Computed values

DFT (r2SCAN) predicts that a random mixed crystal of Sr4Ir0.25Pd0.75O6 in R-3c has a mixing energy of 0.2 meV/atom, an interaction parameter of 0.010 eV per shared site, a net spin moment of 0.02 μB/atom, a density of 5.87 g/cm³ and a volume above Vegard's law of 0.0 %.
PET-MAD-S 1.6 (machine-learned potential) gives F6SnZr in Fm-3m a volume of 22 Å³ per atom. Experimentally, F6SnZr (P2/c) has a volume of 13.83 Å³/atom (295 K, diffraction).
r2SCAN+rVV10 with HSE06 band edges gives Sn on the In site (SnIn) in Ba4In2Se5Te2 in P4/mbm a unpaired electrons (charge +1) of 0.00, a unpaired electrons (charge 0) of 1 and a unpaired electrons (charge -1) of 0.00.
r2SCAN+rVV10 gives Sc2O2S(0001) (P63/mmc) covered by Nb(111) (Im-3m) (remark: this method failed a lab check: work of separation) a work of separation of 1.59 J/m².
hybrid DFT (HSE06) gives CaH6IrK in F-43m a lowest optical phonon at the zone centre (negative if imaginary) of 124.5 cm⁻¹.
r2SCAN+U gives Cl6Cs3U in P21/c a bulk modulus of 14 GPa.
DFT (r2SCAN) predicts that Ba2Ga3GePd4 in P-4m2 has a reflectance (450 nm) of 49 %, a reflectance (550 nm) of 68 %, a reflectance (633 nm) of 68 % and a reflectance (650 nm) of 69 %.
r2SCAN shifted to the HSE06 gap predicts that Ce2N2S in P-3m1 has a theoretical onset above band gap of 0.14 eV, an onset of direct absorption at 10 per μm of 2.20 eV, a direct absorption at 589 nm of 0.13 per μm and an efficiency of an ideal solar cell 0.5 μm thick by direct absorption of 18.5 %.
DFT (r2SCAN) gives AgAlLa2 in P4/mmm an interband ε2 (3 eV) of 10 and an interband ε2 (5 eV) of 4.4.
DFT (r2SCAN) gives thulium sesquisulfide in Pnma an electron mass (along b) of 0.35 m_e, an electron mass (along c) of 0.48 m_e and an electron mass (along a) of 0.57 m_e.
HSE06+D3 gives TiTe7S16 in R-3m a volume of 23 Å³ per atom.
DFT (LDA) gives HNTi in F-43m a volume of 8 Å³ per atom.
DFT-PBEsol gives SrCu2O2 in I41/amd a volume of 14 Å³ per atom.
r2SCAN with HSE06 band edges gives Pm on the Cu site (PmCu) in Cu2Se3Si in Cc (site at 0 0.09 0, multiplicity 4, Wyckoff letter a) (remark: further charges may be stable) a zero phonon line (electron capture at charge +1) of 0.76 eV and a relaxation energy (electron capture at charge +1) of 0.80 eV.
DFT (r2SCAN) predicts that IrPtTaV in Pmmm has a highest NQR line (Ta) of 67.6 MHz and a field gradient Vzz (V) of 0.42 ×10²¹ V/m².
r2SCAN+rVV10 predicts that Cl2F4LiRu in P-421m has a quadrupole coupling size (Ru) of 5.70 MHz, a highest NQR line (Ru) of 1.56 MHz, a field gradient Vzz (Cl) of 17.1 ×10²¹ V/m², a field gradient's asymmetry (Cl) of 0.20, a quadrupole coupling size (Cl) of 33.9 MHz and a highest NQR line (Cl) of 17.1 MHz.
DFT (r2SCAN) predicts that calcium chromate in I41/amd has an elastic constant C44 of 34.39 GPa, a Poisson's ratio (Hill average) of 0.332, a longitudinal speed of sound in a polycrystal of 6.208 km/s, a transverse speed of sound in a polycrystal of 3.115 km/s and an elastic Debye temperature of 433.8 K.
r2SCAN+rVV10 shifted to the HSE06 gap predicts that B2F8Pd in C2/m has an onset of direct absorption at 1 per μm of 4.25 eV, a theoretical onset above band gap of 0.01 eV, an onset of direct absorption at 10 per μm of 5.78 eV, a direct absorption at 589 nm of 0.00 per μm and an efficiency of an ideal solar cell 0.5 μm thick by direct absorption of 0.0 %.
r2SCAN+rVV10 with HSE06 band edges gives Li on the Cd site (LiCd) in Cd5S4Te in I-4m2 (4e (0, 0, 0.41), under optimal growth conditions for forming this defect) a formation energy with Fermi level at valence band top (charge +1) of 1.72 eV, a formation energy with Fermi level at valence band top (charge 0) of 0.96 eV and a formation energy with Fermi level at valence band top (charge -1) of 1.04 eV.
RPBE predicts that a (011)-oriented K2P2Pd3 surface in P21/c (remark: relaxed again to an a axis 15% longer than its try's) has an adsorption energy of H by RPBE of -0.27 eV.
DFT (r2SCAN) predicts that OsPtSb2TaY in Pmn21 has a shear modulus of 64 GPa and a Young's modulus of 168 GPa.
DFT-PBEsol predicts that AgCd10Cu in P4/mmm (superlattice with a 1 + 1 repeat) has a formation energy of 0.0 eV per atom.
r2SCAN+rVV10 gives Te7Ti3 in C2/m a magnetic moment of 0.0 μB per atom.
r2SCAN + spin-orbit coupling gives NiRu2Pt8 in C2/m a magnetic hardness parameter of 2.02, a bound on the energy product of 13 kJ/m³ and a spin magnetisation of 0.26 T.
hybrid DFT (HSE06) gives a (001)-oriented MoO5Zr surface in C2/c (top layer a half-occupied layer of Zr, then O, from the bulk band edges) a surface ionization energy of 8.9 eV.
DFT (r2SCAN) predicts that GeHfO8Zr2 in P-1 (superlattice with a 2 + 2 repeat) has a density of 7.062 g/cm³, a mean distance to the nearest neighbour of 1.914 Å, a lattice constant a of 6.286 Å, a lattice constant b of 6.363 Å, a lattice constant c of 7.163 Å and a mean distance from Ge to its 4 nearest neighbours of 1.793 Å.
r2SCAN+U shifted to the HSE06 gap gives Na2TlFeF6 in R3 a refractive index at long wavelengths of 1.58, an electronic permittivity of 2.50, a refractive index at 589 nm of 1.61, a birefringence at long wavelengths of 0.003, a birefringence at 589 nm of 0.001 and a Abbe number of 31.
r2SCAN with HSE06 band edges predicts that an As interstitial (As_{i}) in hexagonal lanthanum(III) oxide (remark: further charges may be stable) has a zero phonon line (hole capture at charge -3) of 3.20 eV and an emission width at 300 K (hole capture at charge -3) of 0.61 eV.
DFT (r2SCAN) gives Mg6S5Se in C2/m a highest polar longitudinal frequency of 393 cm-1.
DFT (r2SCAN) gives NaVO2F2 in P21 (at 300 K) a median speed (heat carriers along the worst direction) of 1.8 km/s and a median lifetime (heat carriers along the worst direction) of 2.7 ps.
DFT (r2SCAN) predicts that HfNi2Sn2 in P4/nmm has a field gradient Vzz (Hf) of 11.4 ×10²¹ V/m², a field gradient's asymmetry (Hf) of 0.00, a quadrupole coupling size (Hf) of 927 MHz and a highest NQR line (Hf) of 199 MHz.
r2SCAN+rVV10 gives tetragonal ferrous sulfide (absolute temperature 300 K) a frequency below which heat is carried in 100 nm grains (50%) of 68 cm-1 and a frequency below which heat is carried in 100 nm grains (90%) of 151 cm-1.